Computed values

LuOI in P4/nmm
functional: HSE06 hybrid DFT
theoretical E_gap: 4.22 eV

antifluorite K₂Te, ε_[001] = +1%, uniaxial
functional: DFT (PBEsol)
lowest optical phonon frequency at Γ (imaginary shown as negative): 105.3 cm^-1

Lu12Ni5Ga2 in Imm2
functional: r2SCAN meta-GGA
D_calc: 10.07 g cm⁻³
energy relative to competing phases: 48 meV atom⁻¹
cohesive energy E_c: 4.63 eV per atom
electronic DOS g(E_F): 0.60 per eV per atom

GePoO4 in I41/amd
functional: r2SCAN+D4
magnetic moment: 0.00 μ_B/atom

Tl₂SeCl₆ in Fm3̄m, temperature: 600, doping: 21
functional: r2SCAN meta-GGA
electron conductivity effective mass at n = 10²¹ cm⁻³ and 600 K: 0.80 m₀
Fermi surface complexity factor at an electron concentration of 10²¹ cm⁻³ and 600 K: 2.2
maximum n-type power factor along the best axis at 600 K (τ = 10 fs): 30.8 μW/(cm K²)
m*_cond (p = 10²¹ cm⁻³, T = 600 K): 4.02 m₀
hole complexity factor at 600 K and p = 10²¹ cm⁻³: 1.3
p-type PF_max (best axis, 600 K, τ = 10 fs): 28.0 μW/(cm K²)

Sc₃Ga₃WO₁₂ in R3
functional: revTPSS
hole effective mass (harmonic mean over directions): 2.654 m₀

CuAu-ordered Ga₂PAs
functional: DFT (PBEsol)
bulk modulus B: 77 GPa

B₂AsSb in R3m, pressurized to 4 GPa
functional: DFT (PBEsol)
theoretical minimum direct band gap: 1.553 eV

(112̄0)-oriented Zn₂SeTe surface in P3m1, t_film = 4.1 Å
functional: PET-OMAD-S (machine-learned potential)
surface energy: 0.25 J/m2

HgHfF6 in R-3
functional: r2SCAN+rVV10
magnetic moment: 0.00 μ_B/atom

Sr₂ReTcO₆ in Fm3̄m
functional: r2SCAN meta-GGA
theoretical direct gap E_g^dir: 1.02 eV

Li₂CrF₄ in I4̄
functional: r2SCAN+U
theoretical E_gap: 2.95 eV

Y₂AsP in P4/mmm
functional: PET-OMAD-S (machine-learned potential)
volume per atom: 22.9 Å³/atom

covellite CuS in P6₃/mmc
functional: r2SCAN+rVV10
D_calc: 4.80 g cm⁻³
cohesive energy E_c: 3.89 eV per atom
electronic DOS g(E_F): 0.27 per eV per atom
experiment: density = 4.68 g/cm³ (covellite, specific gravity), cohesive energy = 670.2 kJ/mol (standard enthalpy of atomisation at 298 K)

L12 MnNi3 in Pm-3m, double counting: fixed, kelvin: 600
functional: PBEsol+DMFT at 600 K with a fixed double counting
proportion of states on the magnetic ions at the poorer edge of the DMFT band gap, defined as 0 if the gap is absent or set by a broad band: 0.0 %

TiNbAl₆ in Cmmm, vanadium incorporated on the Nb sublattice, site fraction 1/4
functional: SevenNet-l3i5 (machine-learned potential)
energy of substitution: 0.65 eV

Lu10Mn12CuC18 in R3m
functional: r2SCAN meta-GGA
E_form: -0.26 eV per atom

TiSiC₂ in R3m
functional: PET-OMat-S (machine-learned potential)
second-order elastic constant C44: 32.03 GPa
Hill-averaged Poisson ratio: 0.325

MgZnO₂ in P4/mmm, under biaxial strain of -1.2% in the (001) plane
functional: PET-OMat-S (machine-learned potential)
volume per atom: 9.8 Å³/atom

RbNbSe₃ in Amm2
functional: r2SCAN meta-GGA
remark: doubtful: so small a gap may close between the k-points
theoretical E_gap: 0.03 eV

Sr₃YS₄ in R3̄m
functional: r2SCAN meta-GGA
magnetic moment: 0.00 μ_B/atom

CaFeO₂ in P4/mmm
functional: r2SCAN+U
largest atomic magnetic moment: 3.35 Bohr magnetons
magnetisation μ_0M: 0.00 T
energy gain of the FM state over the most stable alternative spin configuration: -150.1 meV per magnetic atom

InGeP in P3m1
functional: r2SCAN meta-GGA
magnetic moment: 0.00 μ_B/atom

Ir3Pt in P-6m2
functional: DFT-LDA
lowest optical phonon frequency at Γ (imaginary shown as negative): 65.93 cm^-1

Na4P4O8N4H4·2H2O in C2/c
functional: an optimally tuned hybrid
theoretical E_gap: 8.39 eV

Ba₂ZnF₆ in P3̄m1
functional: DFT (PBE)
theoretical direct gap E_g^dir: 5.71 eV

Na2SnF6 in I4/m
functional: r2SCAN+rVV10
theoretical direct gap E_g^dir: 6.46 eV

CaZn₂P₂ in P3̄m1, ε_[0001] = -1%, uniaxial
functional: RPBE+D3
volume per atom: 19.1 Å³/atom
experiment: unstrained CaZn2P2 (P-3m1): volume = 19.31 Å³/atom (diffraction)

ThTe2I2 in C2/m, sheet, 1 layer
functional: r2SCAN+D3(BJ)
cleavage energy: 0.22 J/m2

Sr₂ScPaO₆ in P2₁/c
functional: DFT (PBE)
E_form: -3.36 eV per atom

LiHCl₂ in P4̄2₁m
functional: r2SCAN meta-GGA
D_calc: 1.71 g cm⁻³
cohesive energy E_c: 2.92 eV per atom

Sr₂XeO₆ in P2₁/c
functional: DFT (PBE)
magnetic moment: 0.00 μ_B/atom